DFT results

monoclinic Rb₃Y₂PaS₆ (C2/m) / r2SCAN+rVV10 / formation energy -2.0 eV/atom
monoclinic CeAc₂PaN₄ (P2/m) / r²SCAN / formation energy -1.6 eV/atom
trigonal BaSrLi₂P₂ (P-3m1) / GGA-PBEsol / formation energy -1.0 eV/atom
HfZr2N4 (Cm) / RPA@r2SCAN / formation energy -1.7 eV/atom
tetragonal Zr₂VRu₅B₂ (P4/mbm) / r²SCAN / formation energy -0.7 eV/atom
rhombohedral MnFeN₂ (R3m) / r²SCAN / formation energy -0.3 eV/atom
Ca3Ti2O7 (Cmc21) / r2SCANh / formation energy -3.4 eV/atom; vs experiment: formation enthalpy = -3950.5 kJ/mol, or -3.412 eV/atom (298 K)
cubic MgZrPdHg (F-43m) / vdW-DF-cx / formation energy -0.6 eV/atom
orthorhombic BaPbHf₂O₆ (Pmm2) / GGA-PBEsol / formation energy -3.1 eV/atom
orthorhombic Mg₄SeSTe₂ (Aem2) / WC / formation energy -1.1 eV/atom
rhombohedral In₃AlPSb₃ (R3m) / GGA-PBEsol / formation energy -0.1 eV/atom
monoclinic Sr₃Ga₂As₄ (C2/m) / r2SCAN+rVV10 / formation energy -1.0 eV/atom
Al3S4 (C2/m) / HSE (remark: doubtful: it includes the strain energy of another functional's geometry) / formation energy -1.0 eV/atom
Ag2In (R3m) / LDA / formation energy 0.0 eV/atom
orthorhombic Y₂SiO₅ (yttrium orthosilicate) (Pnma) / LAK (remark: doubtful: it includes the strain energy of another functional's geometry) / formation energy -3.6 eV/atom; vs experiment: Y2SiO5 (C2/c): formation enthalpy = -2868 kJ/mol (high-temperature drop solution calorimetry)
monoclinic AgZn₄Al₅ (C2/m) / r²SCAN / formation energy 0.0 eV/atom